DFT results

According to r2SCAN, Ba2ZnGa3 (Cm, #8) has a R(450 nm) of 57 %, a R(550 nm) of 54 %, a R(633 nm) of 54 % and a R(650 nm) of 54 %.
At the r2SCAN level, bismuth metaphosphate (C2221, #20) (remark: without LO-TO splitting) shows a highest-frequency Γ mode without LO–TO splitting of 1259 1/cm.
At the PBEsol+DMFT level, FeCoGa (P3m1) shows a calculated VBM–CBM gap of 0.00 eV.
According to r2SCAN+SOC, Y4N2SeS2 (C2/m) has an intrinsic σ/τ at 900 K of 0.00019 ×10¹⁸ per Ω m s.
According to r2SCAN+SOC, n-type carriers in Ag2PdSnF8 (P-1, #2) (remark: The undoped crystal's own electrons and holes change the coefficient by 10 μV/K or more up to 10¹⁸ per cm³ at 900 K, and the second set's often at heavier doping and lower temperature too. Those values hang on the gap, and on giving electrons and holes the same relaxation time. r2SCAN usually makes a gap too narrow. HSE06 gives these bands a gap of 2.94 eV) has a thermopower at room temperature for a doping level of 1e+18 cm⁻³ of -723 uV/K, a thermopower at room temperature for a doping level of 1e+19 cm⁻³ of -524 uV/K, a thermopower at room temperature for a doping level of 1e+20 cm⁻³ of -326 uV/K and a thermopower at room temperature for a doping level of 1e+21 cm⁻³ of -134 uV/K.
According to r2SCAN, Mg4GeSi (P4/mmm) has a highest longitudinal-optic (LO) polar mode frequency of 333 1/cm.
According to PET-OMAD-S (machine-learned potential), CN (Pnnm, #58) (+0.5% biaxial strain in the (010) plane) has an isotropic average of the lattice thermal conductivity tensor at room temperature of 450.5 W/m·K and an isotopically pure lattice thermal conductivity κ_pure at room temperature, averaged over x, y and z of 459.4 W/m·K.
At the r2SCAN+rVV10 level, SrLa2MgN (P4/mmm, #123) shows a density of electronic states at εF of 1.03 per eV per atom.
At the r2SCAN shifted to the HSE06 gap level, NbO(AsO4) (Pnma, #62) shows an energy at which direct absorption first reaches 1 per micrometre of 3.99 eV, a calculated blueshift of the absorption onset from the bandgap of 0.03 eV, an energy at which direct absorption first reaches 10 per micrometre of 4.85 eV, an absorption coefficient at 589 nm from direct transitions of 0.00 per μm and a limiting efficiency of a 0.5-micrometre-thick solar cell based on the direct absorption spectrum of 0.0 %.
According to r2SCAN+SOC, Sr3CrN3 (P63/m, #176) (remark: The undoped crystal's own electrons and holes change the coefficient by 10 μV/K or more up to 10²⁰ per cm³ at 300 K, up to 10²¹ at 600 K and up to 10²¹ at 900 K, and the second set's often at heavier doping and lower temperature too. Those values, of which some even have their sign reversed, hang on the overlap, and on giving electrons and holes the same relaxation time. r2SCAN can close a real gap. HSE06 gives these bands no gap) has an undoped electrical conductivity over relaxation time along the a axis at room temperature of 6.0 ×10¹⁸ per Ω m s, an undoped electrical conductivity over relaxation time along the a axis at 600 K of 6.0 ×10¹⁸ per Ω m s, an undoped electrical conductivity over relaxation time along the a axis at 900 K of 6.0 ×10¹⁸ per Ω m s, a relaxation-time-normalized electrical conductivity of the undoped crystal parallel to the c axis at room temperature of 90 ×10¹⁸ per Ω m s, a relaxation-time-normalized electrical conductivity of the undoped crystal parallel to the c axis at 600 K of 90 ×10¹⁸ per Ω m s and a relaxation-time-normalized electrical conductivity of the undoped crystal parallel to the c axis at 900 K of 88 ×10¹⁸ per Ω m s.
According to HSE06, Sr on Hf's site next to interstitial F in monoclinic HfO2 (P21/c) (remark: Sr_Hf–F_i can rearrange into a lower defect; shallow levels aren't counted) has a minimum stable charge of -3 e.
At the r2SCAN+rVV10 with HSE06 band edges level, RbH(100) (Fm-3m) deposited on InN(11-20) (P63mc) shows a barrier height for holes going from RbH to InN of -2.47 eV and a barrier height for electrons going from InN to RbH of 0.751 eV.
According to r2SCAN, the (10-1) surface of Rb2B2Se7 (C2/c) has a surface energy σ of 0.14 J/m^2.
At the r2SCAN+rVV10 level, KHg2SeBr8 (P-1, #2) shows a Vzz at the K nucleus of -2.21 ×10²¹ V/m², an asymmetry parameter of the electric field gradient at K of 0.47, an absolute value of eQV_zz/h at the potassium nucleus of 3.23 MHz, a K NQR frequency ν_NQR (highest line) of 1.67 MHz, a Vzz at the Se nucleus of -46.4 ×10²¹ V/m² and an asymmetry parameter of the electric field gradient at Se of 0.07.
According to r2SCAN+rVV10, the (0001) surface plane of Ho2CTe (P63/mmc, #194) has a vacuum work function of 5.14 eV.
According to r2SCAN, AmCu2 (P6/mmm, #191) has an E_f of -0.09 eV atom⁻¹.
At the G0W0 and the Bethe-Salpeter equation, for the lowest exciton, which may be dark or indirect level, perovskite terbium scandate (on the r2SCAN structure) (remark: 4f levels left out) shows a calculated optical band gap energy of 6.42 eV. Experiment gives TbScO3 (Pnma) a band gap of 5.61 eV (film, ellipsometry).
According to r2SCAN, the Ni 2p core level of NiPd3Si4 (P21/m) (reference: NiAl, in space group 221) has an electron binding energy with the Fermi level taken as zero of 853.35 eV, a binding energy shift ΔEB of 0.55 eV, an initial-state core-level shift of 0.60 eV and a final-state contribution to the core-level shift of -0.06 eV.
According to r2SCAN, Pb3ZrTi2O9 (Pmm2) has a mean Bader atomic volume of lead of 20.3 Å3, a mean Bader atomic volume of zirconium of 10.1 Å3, a mean Bader atomic volume of titanium of 7.3 Å3 and a mean Bader atomic volume of oxygen of 13.2 Å3.
According to r2SCAN, Rb3PuO4(OH)2·H2O (P21/c, #14) has a modulus of elasticity in shear of 11.0 GPa, an elastic modulus (E) of 29.2 GPa, a Poisson's ratio of 0.33, a theoretical density of 4.71 g cm⁻³, a bulk modulus of 28.4 GPa and a universal anisotropic index of 0.21.
According to r2SCAN, AgCuGa2Se4 (I-4, #82) (at 6 GPa) has a lowest Γ-point phonon frequency excluding acoustic modes (imaginary reported as negative) of 27.85 1/cm.
According to r2SCAN, α-quartz SiO2 (P3121) has a volume of 12.6 Å^3/atom. In the lab, SiO2 (P3121) shows a volume of 12.55 Å³/atom (diffraction).
According to rMS-RPBEl, C4H20B4Cl2N2O6 (P-1) (+2.4% uniaxial strain along [010], other dimensions held) has a calculated VBM–CBM gap of 4.23 eV.
At the HSE06 level, Ba4Ge3S9Cl2 (P63, #173) shows a calculated VBM–CBM gap of 3.78 eV. Experimentally, it has a band gap of 2.91 eV (hexagonal).